Laboratory data

Experiments find that Cu3N (anti-ReO3, Pm-3m, 4 atoms per cell) has a cell volume of 55.74 Å³.
Experiment gives RbI (rock salt, Fm-3m, 8 atoms per cell, 298 K) a cell volume of 393.8 Å³.
Experiment gives BeLiP (anti-PbFCl type, P4/nmm, 6 atoms per cell) a cell volume of 78.91 Å³.
Experiment gives SrRh2P2 (I4/mmm, 10 atoms per cell, single crystal, 297.9 K, single-crystal X-ray diffraction) a cell volume of 181.6 Å³.
Experiments find that Be (A3 (hexagonal close-packed), P63/mmc, 2 atoms per cell, 298 K) has a cell volume of 16.22 Å³.
Experiments find that Pt3Th7 (Fe3Th7 type, P63mc, 20 atoms per cell) has a cell volume of 563.5 Å³.
Experiment gives CeGa (Cmcm, Z = 4) a cell volume of 213.1 Å³.
Experiments find that LiBa4(BN2)3 (cubic, Im-3m, 28 atoms per cell) has a cell volume of 489.3 Å³.